DFT results

tetragonal ScBi2O4Cl (P4/mmm) was studied in DFT-r2SCAN, where its cell volume per atom equals 16 Å3/atom.
Within DFT-r2SCAN, orthorhombic Cr3CAs (Cmcm) is found to have a cell volume per atom of 13 Å3/atom.
triclinic MgZn3Si4As8 (P1) was studied in DFT-r2SCAN, where its cell volume per atom equals 22 Å3/atom.
orthorhombic Ba2HfOS3 (Immm) (-0.5% biaxial strain in the (001) plane) was studied in DFT-r2SCAN, where its cell volume per atom equals 24 Å3/atom.
Within DFT (LDA), orthorhombic VWPt2 (Cmmm) is found to have a cell volume per atom of 14 Å3/atom.
hexagonal Y3CoIn3Ge2 (P-62m) was studied in DFT-r2SCAN, where its cell volume per atom equals 22 Å3/atom.
Within r2SCAN+rVV10, FrBaSb (Pnma) is found to have a cell volume per atom of 48 Å3/atom.
Within r2SCAN+rVV10+SOC, BaBi2S4 (R-3m) is found to have a cell volume per atom of 28 Å3/atom.
rhombohedral BaNiF6 (R-3m) (+1.5% biaxial strain in the (0001) plane) was studied in SevenNet-l3i5 (machine-learned potential), where its cell volume per atom equals 14 Å3/atom.
Within PET-OMat-S (machine-learned potential), LaYMn2CSi2 (Cm) is found to have a cell volume per atom of 17 Å3/atom.
monoclinic RhCu11 (C2/m) was studied in BLYP, where its cell volume per atom equals 13 Å3/atom.
Within r2SCAN+rVV10, orthorhombic BaSrMgP2 (Cmc21) is found to have a cell volume per atom of 28 Å3/atom.
Within r2SCAN+rVV10, trigonal YbCd2Sb2 (P-3m1) is found to have a cell volume per atom of 28 Å3/atom.
Within DFT-r2SCAN, trigonal Li5Cu2Al2 (P-3m1) is found to have a cell volume per atom of 14 Å3/atom.
orthorhombic CaMgSnAs2 (Cmc21) was studied in r2SCAN+rVV10, where its cell volume per atom equals 26 Å3/atom.
Experimentally, unstrained Si2N2O (Cmc21) has a volume of 11.76 Å³/atom (diffraction). Si2N2O (Cmc21) (-1% uniaxial strain along [001]) was studied in DFT-r2SCAN, where its cell volume per atom equals 12 Å3/atom.